Calculated properties

| crystal | symmetry | case | experimental value | functional | remark | result |
|---|---|---|---|---|---|---|
| Ca6MoO8 | I4/mmm | - | - | r2SCAN+U | - | phonon cutoff frequency 609 cm-1; first moment of the normalized phonon density of states 315 cm-1; Debye temperature θD from the average phonon frequency 604 K; widest phononic band gap 0 cm-1; zero-point energy 58.5 meV/atom; heat capacity per unit mass at constant volume and 298 K 0.657 kJ/(kg K) |
| FeTi4Sn3O16 | C2/m | - | - | r2SCAN+U | - | energy relative to competing phases 52 meV/atom |
| ZnSnP0.5As1.5 | I-42d | random solid solution | - | HSE06 | - | calculated fundamental gap including spin–orbit effects 0.91 eV; calculated bowing parameter b of the energy gap 0.08 eV |
| La2Ni3CuGa4 | P-4m2 | - | - | r²SCAN | - | ρλ along the worst axis 23.7 ×10⁻¹⁶ Ω m² |
| TiZnGe | I4/mmm | - | - | r²SCAN | - | mean atomic volume 15.4 A^3/atom |
| powellite (calcium molybdenum oxide) | - | interstitial O (O_i) | - | r2SCAN with HSE06 band edges | further charges may be stable | (+2/+1) CTL above the VBM 0.35 eV; (+2/+1) CTL below the CBM 4.53 eV; (+1/0) CTL above the VBM 1.17 eV; (+1/0) CTL below the CBM 3.72 eV; (0/-2) CTL above the VBM 3.08 eV; (0/-2) CTL below the CBM 1.80 eV |
| Sr2Pt7GaP3 | I-4m2 | - | - | r²SCAN | - | interband ε2 at 3 eV 11; interband ε2 at 5 eV 6.8 |
| GaPaF6 | Fm-3m | - | - | r²SCAN | - | calculated Eg (direct) 2.57 eV; calculated fundamental gap including spin–orbit effects 2.50 eV |
| BaPd4Ga8 | I4/mmm | - | - | r²SCAN | - | spectral reflectance R(λ) at 450 nm 59 %; spectral reflectance R(λ) at 550 nm 62 %; spectral reflectance R(λ) at 633 nm 61 %; spectral reflectance R(λ) at 650 nm 61 % |
| half-Heusler TaRuSb | - | - | - | r²SCAN | - | mean atomic volume 19.4 A^3/atom |
| SrAg2GaSn | Imm2 | - | - | r²SCAN | - | Drude plasma frequency 4.61 eV; root mean square (RMS) electron velocity on the Fermi surface 6.20 ×10⁵ m/s; product of electrical resistivity ρ and carrier mean free path λ 16.6 ×10⁻¹⁶ Ω m²; lowest free-carrier plasma energy 4.06 eV; largest intraband plasma frequency 4.87 eV; figure of merit ρλ along the optimal transport axis 16.2 ×10⁻¹⁶ Ω m² |
| CsGeTaS5 | P-1 | (001) plane strained biaxially by +3.6% | CsGeTaS5 (P-1): a = 7.012, b = 7.202, c = 9.267 Å (cell quoted from ICSD entry 417875, on the paper's own axes); unstrained CsGeTaS5 (triclinic, P-1): density = 4.363 g/cm³ (calculated from X-ray cell) | r²SCAN | - | a 7.342 Å; b lattice parameter 7.741 Å; c lattice constant 9.218 Å; density 3.950 g/cm3; average nearest-neighbor distance 2.418 Å; minimum distance from Ta to its nearest neighbors 2.290 Å |
| Y4SnGeC | Cmcm | - | - | r²SCAN | - | Sn-site Vzz -8.20 ×10²¹ V/m²; electric field gradient asymmetry η at the tin nucleus 0.01; Ge-site Vzz -5.63 ×10²¹ V/m²; electric field gradient asymmetry η at the germanium nucleus 0.05; modulus of the germanium nuclear quadrupole coupling e²Qq/h 26.7 MHz; highest pure quadrupole resonance frequency of germanium 4.44 MHz |
| CuNi6S8 | R-3 | - | - | r2SCAN+SOC | - | spin-only magnetisation 0.12 T |
| Pd2PtCu3 | Cmmm | - | - | r²SCAN | - | interband ε2 at 3 eV 11; interband ε2 at 5 eV 5.6 |
| C12H24AgI3S6 | C2/m | - | - | r2SCAN+rVV10 | - | energy offset between the first and second valence bands 0.30 eV |
| Mg3SiB4 | P-6m2 | - | - | r²SCAN | - | calculated band gap 0.00 eV |
| Sb2(SO4)3 (antimony trisulfate) | P2_1/c | Sn-on-Sb substitution (Sn_Sb), atomic position 4e: 0.12, 0.2, 0.44 | - | r2SCAN with HSE06 band edges | - | ZPL position for electron capture by a center of charge 0 3.79 eV; E_rel (e⁻ capture at q = 0) 1.54 eV; average phonon energy for electron capture in charge state 0 74 meV; classical barrier for nonradiative electron capture in the 0 charge state 0.82 eV; free-to-bound emission peak (radiative electron capture, initial q = 0) 2.25 eV; PL FWHM (300 K, electron capture, initial charge 0) 0.84 eV |
| KSe3 | C2 | - | - | r2SCAN+rVV10 | - | elastic constant C11 26.8 GPa; elastic constant C12 3.3 GPa; elastic constant C13 12.5 GPa; elastic constant C22 34.0 GPa; elastic constant C23 10.2 GPa; elastic constant C33 28.1 GPa |
| TiBi2ScO6 | R3 | - | - | MACE-MPA-0 (machine-learned potential) | doubtful: it relaxed to a cell whose proportions differ from the given one's by over 8% | single-crystal elastic constant C44 26.69 GPa; νH 0.307; aggregate compressional wave velocity VP 4.231 km/s; transverse sound velocity vt of the polycrystalline aggregate 2.232 km/s; θD^el 311.1 K |
| C15b MgYNi4 | - | - | - | HSEsol | - | density of states N(E) averaged over approximately EF ± 0.2 eV 0.384 states/eV per atom |
| HfCuCd | P-62m | at the lattice parameters of HfCuZn | - | r²SCAN | - | density of states N(E) averaged over approximately EF ± 0.2 eV 0.558 states/eV per atom |
| In2GeSe4 | C2/m | - | - | r2SCAN+rVV10 | - | rigidity modulus 24.5 GPa; Young's modulus 63.6 GPa; Poisson coefficient 0.30; density 5.89 g/cm3; modulus of hydrostatic compression 51.4 GPa; Ranganathan–Ostoja-Starzewski anisotropy index 0.71 |
| Sr3InN3 | P6_3/m | - | - | HSE06 | - | calculated band gap 1.17 eV |